First-principles data

[HSE06 hybrid DFT] PdNbZr2 in P4/mmm (remark: doubtful: it includes the strain energy of another functional's geometry): formation energy per atom = -0.37 eV/atom
[r2SCAN meta-GGA] CsZrBS4 in P21/m: Zr quadrupolar coupling magnitude = 39.2 MHz, highest Zr NQR frequency = 11.0 MHz, electric field gradient Vzz at B = -0.38 ×10²¹ V/m², η of the EFG at B = 0.18, B quadrupolar coupling magnitude = 0.373 MHz, highest B NQR frequency = 0.188 MHz
[r2SCAN meta-GGA] Cu2SrGeS4 in I-42m: atomic volume = 20.4 A^3/atom; vs lab value: Cu2SrGeS4 (P32): volume 20.81 Å³/atom (diffraction)
[HISS] Sr4GeTeI2 in P2/m, uniaxial [100] strain of -1.5%: calculated smallest valence-to-conduction band gap at the same k-point = 0.798 eV, energy relative to the unstrained structure = 1.088 meV per atom, uniaxial stress (+ tensile, − compressive) = -0.597 GPa
[HSE06 hybrid DFT] AuNiRb2Br6 in I4/mmm: largest sphere-integrated Ni moment magnitude = 1.52 μ_B, largest sphere-integrated Au moment magnitude = 0.30 μ_B
[r2SCAN+rVV10] IrCl6F2 in P21/c: mean atoms-in-molecules (AIM) basin volume for Ir = 13.2 Å^3, mean atoms-in-molecules (AIM) basin volume for Cl = 24.6 Å^3, mean atoms-in-molecules (AIM) basin volume for F = 15.9 Å^3
[r2SCAN meta-GGA] BiSn2Ba8 in C2/m, Sn-119 Mossbauer data: Sn isomer shift relative to CaSnO3 or SnO2 = 1.93 mm/s
[r2SCAN meta-GGA] OsNa3O5 in P3121: absolute value of the spin moment μS at the Os site (SOC included) = 0.33 μ_B